Formula; Symmetry; Case; Theory; Remark; Result; experiment
ScMnRhSi2; I-4m2, no. 119; -; DFT (r2SCAN); -; "principal EFG component V_zz at the Sc site -0.68 ×10²¹ V/m²; η_Q(Sc) 0.51; size of the Sc NMR quadrupolar coupling C_Q 3.59 MHz; highest-frequency Sc NQR line 0.749 MHz; principal EFG component V_zz at the Mn site 1.64 ×10²¹ V/m²; η_Q(Mn) 0.67"; -
Lu2In; P6_3/mmc, no. 194; -; DFT-PBEsol; -; "crystal density 10.23 g/cm³; average nearest-neighbor distance 3.076 Å; a-axis lattice constant 5.190 Å; unit cell dimension c 6.468 Å; mean first-shell distance at the Lu site 3.329 Å"; a = 5.239, c = 6.569 Å (powder)
SrPd2Si2; I4/mmm, no. 139; -; DFT (r2SCAN); -; "elastic compliance sum S11 + S12 at 0 K 7.08 1/TPa; elastic compliance constant s13 at T = 0 K -3.73 1/TPa; elastic compliance constant s33 at T = 0 K 11.0 1/TPa"; -
TiZn2Al; P4/mmm, no. 123; -; DFT (r2SCAN); -; "450 nm reflectance 44 %; 550 nm reflectance 50 %; 633 nm reflectance 48 %; 650 nm reflectance 48 %"; -
Cs2LiVSe4; Fddd, no. 70; -; r2SCAN+rVV10; -; VB1–VB2 splitting 0.00 eV; -
Cd3ZnTe4; P-43m; holes; r2SCAN + spin-orbit coupling; -; "Seebeck coefficient at 300 K and a carrier concentration of 1e+18 cm⁻³ 474 μV K⁻¹; Seebeck coefficient at 300 K and a carrier concentration of 1e+19 cm⁻³ 280 μV K⁻¹; Seebeck coefficient at 300 K and a carrier concentration of 1e+20 cm⁻³ 112 μV K⁻¹; Seebeck coefficient at 300 K and a carrier concentration of 1e+21 cm⁻³ 32 μV K⁻¹"; -
Li2Ga3N3H2; R3m, no. 160; (0001) facet; DFT (r2SCAN); may be polar; surface energy σ 0.94 J/m^2; -
Ba3Mn2WO9; P-3m1; -; hybrid DFT (HSE06); -; calculated spin-resolved band gap (one channel) 3.98 eV; -